DFT results

We ran HSE06 hybrid DFT on a substitutional Nb impurity at the Mo site complexed with a substitutional Cl impurity at the S site in 2H-molybdenum disulfide and found that its net spin moment (charge 0) is 0 μB and its net spin moment (charge -1) is 1 μB. When V₂CuRa₂F₁₂ (#1) is calculated with r²SCAN+U, the magnetic moment is 0.0 μB/atom. As measured, CuCrSe2 (R3m) has a Néel temperature of 55 K (for Cr, of the Cr moments). When copper chromium diselenide (CuCrSe₂) (#160) is calculated with r2SCAN meta-GGA, the Neel temperature is 70 K, the mean field temperature is 215 K, the Curie Weiss temperature is 215 K and the magnon bandwidth is 59 meV. When rock-salt thulium phosphide is calculated with r2SCAN meta-GGA, the plasma frequency is 2.05 eV, the rms Fermi velocity is 6.66 ×10⁵ m/s and the resistivity times mean free path is 79.8 ×10⁻¹⁶ Ω m². We ran r²SCAN + SOC on VWFe4 (P-3m1) and found that its orbital moments (spins along c, V) is -0.069 μB, its orbital moments (spins along c, W) is -0.037 μB and its orbital moments (spins along a, V) is -0.095 μB. We ran r²SCAN with HSE06 band edges on the Hf vacancy in SnHf₃Sr₄O₁₂ (#2) (crystallographic site 1b, atomic coordinates (0, 0, 0.5)) and found that its emission width at 300 K (electron capture at charge -3) is 0.65 eV. When ScLiRbF₅ (#15) is calculated with r2SCAN meta-GGA, the mean Bader charge (Rb) is 0.91 e, the mean Bader charge (Li) is 0.92 e, the mean Bader charge (Sc) is 2.25 e and the mean Bader charge (F) is -0.82 e. When Sr3Ga4 (Cmcm) is calculated with r2SCAN meta-GGA, the interband ε2 (3 eV) is 8.2 and the interband ε2 (5 eV) is 4.2. When Ac₂LaNa₃Te₆ (#12) is calculated with r²SCAN+rVV10, the formation energy is -1.6 eV/atom. We ran r²SCAN+rVV10 on ordered Cs₀.₂₅K₀.₅Li₀.₂₅I (#63) and found that its volume is 43 Å³/atom. We ran HSE06 hybrid DFT on Cr₂PdAg₂S₆ (#12) and found that its computed band gap is 1.6 eV. When ordered ZnGeAs₁.₅P₀.₅ (#5) is calculated with r2SCAN meta-GGA, the elastic constant (C11) is 134 GPa, the elastic constant (C12) is 51.7 GPa, the elastic constant (C13) is 34.0 GPa, the elastic constant (C22) is 117 GPa, the elastic constant (C23) is 51.6 GPa and the elastic constant (C33) is 134 GPa. We ran r2SCAN meta-GGA on AlGa₄Pd₃Ca₂ (#115) and found that its nearest neighbours (Pd–Ga) is 2.50 Å, its nearest neighbours (Ga–Al) is 2.59 Å and its nearest neighbours (Ca–Ga) is 3.17 Å. When 2H-tantalum disulfide is calculated with HSE06 hybrid DFT, the computed least direct gap is 0.47 eV. When Sr2Ag6ZnIn (C2/m) is calculated with r2SCAN meta-GGA, the electrons per atom (filled shells, Ag 4d) is 9.9, the band centre from the Fermi level (filled shells, Ag 4d) is -4.99 eV, the electrons per atom (filled shells, Zn 3d) is 10, the band centre from the Fermi level (filled shells, Zn 3d) is -7.52 eV, the electrons per atom (filled shells, In 5s) is 1.5 and the band centre from the Fermi level (filled shells, In 5s) is -5.60 eV. When V(C₄O₄)(OH)·3H₂O (#2) is calculated with r²SCAN+U+rVV10 shifted to the HSE06 gap, the refractive index at 589 nm (at 27° from b) is 1.53, the refractive index at 589 nm (at 55° from a) is 1.92 and the refractive index at 589 nm (at 16° from c) is 1.96.